{"compound": "hexagonal Hf2AuC", "space_group": "P6_3/mmc", "method": "PBEsol", "bulk resistivity at room temperature [micro-ohm cm]": 36}
{"compound": "Pb4SeS3", "space_group": "Pm-3m", "method": "PBEsol", "theoretical density [g cm⁻³]": 7.869, "mean NN distance [angstrom]": 2.981, "lattice parameter a [angstrom]": 5.961, "mean interatomic distance between selenium and its 6 nearest neighbouring atoms [angstrom]": 2.981, "mean interatomic distance between sulfur and its 6 nearest neighbouring atoms [angstrom]": 2.981}
{"compound": "KMgP", "space_group": "P4/nmm", "system": "temperature: 300", "method": "Boltzmann equation in PET-OMAD (on a structure that the potential relaxed and DFT didn't)", "phonon mean free path at 50% cumulative lattice thermal conductivity at 300 K (BTE, machine-learning potential) [nm]": 14.4}
{"compound": "monoclinic K2TiO2F2", "space_group": "P2_1/m", "method": "r2SCAN+rVV10", "modulus of rigidity [GPa]": 32.6, "E [GPa]": 84.5}
{"compound": "tetragonal InAl3P2As2", "space_group": "P-4m2", "method": "PBEsol", "harmonic average of the effective mass of holes over crystal directions [m_0]": 0.250}
{"compound": "cubic ZrCoP", "space_group": "F-43m", "method": "LDA", "remark": "without LO-TO splitting", "maximum zone-center phonon frequency (no LO-TO splitting) [cm-1]": 309}
{"compound": "cubic Lu3InC", "space_group": "Pm-3m", "method": "PET-OMAD-S (machine-learned potential)", "aggregate compressional wave velocity VP [km/s]": 4.137, "polycrystalline transverse sound velocity [km/s]": 2.525, "θD from elastic constants [K]": 300.6}
{"compound": "zinc-blende ZnSe", "space_group": "F-43m", "system": "under biaxial strain of -2.4% in the (001) plane, other dimensions fixed", "measured": "unstrained ZnSe (F-43m): band gap = 2.58 eV (298 K, direct)", "method": "PBEsol", "calculated energy gap [eV]": 1.4}
{"compound": "Sr2CePtO6", "space_group": "C2/m", "method": "r2SCAN", "formation energy per atom [eV/atom]": -2.6}
{"compound": "trigonal KNi2S3", "space_group": "P-3m1", "method": "r2SCAN, of the electrons alone, at long wavelengths", "birefringence": 1.743}
{"compound": "ω-Ti", "method": "PET-OMat-S (machine-learned potential)", "lowest Γ-point phonon frequency excluding acoustic modes (imaginary reported as negative) [cm-1]": 102.0}
{"compound": "orthorhombic SnGeSi2O8", "space_group": "Cmm2", "system": "-1% biaxial strain parallel to (001)", "method": "HSE06@PBE", "calculated smallest direct gap [eV]": 4.590}
{"compound": "orthorhombic Cu2AlBS4", "space_group": "Pmn2_1", "method": "PBE", "theoretical density [g cm⁻³]": 3.70, "energy relative to competing phases [meV atom⁻¹]": 24, "E_coh per atom [eV/atom]": 4.18}
{"compound": "tetragonal Ti2TaRu3", "space_group": "P4/mmm", "method": "vdW-DF-cx", "volume per atom [Å³/atom]": 15}
{"compound": "orthorhombic Y2InAs", "space_group": "Cmcm", "method": "the RPA on formation and cohesion (on PBEsol's orbitals)", "remark": "from fcc In and grey As", "ΔEf^RPA [eV/atom]": -1.09}
{"compound": "orthorhombic CrBO3", "space_group": "Pnma", "method": "r2SCAN+U", "total magnetic moment per atom [μ_B/atom]": 0.0}
{"compound": "monoclinic LiAlF4", "space_group": "P2_1/c", "method": "HSE06", "calculated minimum direct energy gap [eV]": 10.20}
{"compound": "monoclinic LiIn3Bi", "space_group": "Cm", "method": "r2SCAN+rVV10, from the optical spectrum", "plasma frequency of the Drude term [eV]": 5.20}
{"compound": "trigonal Ni2In3", "space_group": "P-3m1", "method": "PBE", "incompressibility [GPa]": 94}
{"compound": "trigonal InAlP2", "space_group": "P3m1", "system": "+1% biaxial strain parallel to (0001)", "measured": "Al0.5In0.5P (alloy, F-43m): smallest direct gap = 2.61 eV (film, 6e+17 carriers per cm³, p-type cladding layer in laser structure, photoreflectance)", "method": "PBEsol", "calculated smallest direct gap [eV]": 1.154}
{"compound": "CaF2-type CoSi2", "measured": "volume = 12.87 Å³/atom (diffraction)", "method": "PBE", "volume per atom [Å³/atom]": 13}
{"compound": "stibnite (Sb2S3)", "space_group": "Pnma", "measured": "formation enthalpy = -36 kcal/mol (298 K)", "method": "r2SCAN+rVV10", "formation energy per atom [eV/atom]": -0.3}
{"compound": "D022 TiAl3", "system": "uniaxial [001] strain of +0.8%", "method": "PBEsol", "remark": "without LO-TO splitting", "maximum zone-center phonon frequency (no LO-TO splitting) [cm-1]": 351}
{"compound": "tetragonal WTaNb2C4", "space_group": "P4/mmm", "method": "PBEsol", "volume per atom [Å³/atom]": 11}
{"compound": "trigonal HgZn2S3", "space_group": "P3m1", "method": "HSE06", "calculated energy gap [eV]": 1.8}
{"compound": "orthorhombic Cs2Te3", "space_group": "Immm", "method": "r2SCAN+rVV10", "calculated Kane energy parameter of the lowest vertical band-to-band transition [eV]": 0.00}
{"compound": "monoclinic ScTaO4", "space_group": "C2/m", "method": "r2SCAN", "formation energy per atom [eV/atom]": -3.5}
{"compound": "ScAlN2", "space_group": "R3m", "method": "PBEsol on HSE06 bands + SOC", "orientation-averaged electron mobility at 300 K [cm²/(V s)]": 33.85, "electron mobility (⊥ c, 300 K) [cm²/(V s)]": 25.85, "electron mobility parallel to c at 300 K [cm²/(V s)]": 49.86, "μn (∥ stress, 300 K) [cm²/(V s)]": 25.85, "electron mobility μe at 300 K averaged over directions normal to the stress axis [cm²/(V s)]": 37.85}
{"compound": "trigonal In2GaS4", "space_group": "P3m1", "system": "neutral S vacancy defect (next to 3 In), periodic cell with 28 atoms", "method": "PBE+D3(BJ)", "DOS within ~0.4 eV of EF [states/eV per atom]": 0.274}
{"compound": "tetragonal KN3", "measured": "density = 2.04 g/cm³ (293 K)", "method": "r2SCAN", "theoretical density [g cm⁻³]": 2.07, "energy relative to competing phases [meV atom⁻¹]": -41, "E_coh per atom [eV/atom]": 4.00}
{"compound": "rhombohedral graphite (C)", "space_group": "R-3m", "system": "freestanding sheet, 1 ML", "method": "LDA", "remark": "doubtful: the reference from which the result counts may be unsound", "energy of cleavage [J/m²]": 0.1}
{"compound": "hexagonal NaSiB", "space_group": "P6_3/mmc", "method": "r2SCAN+rVV10", "modulus of rigidity [GPa]": 53, "E [GPa]": 127}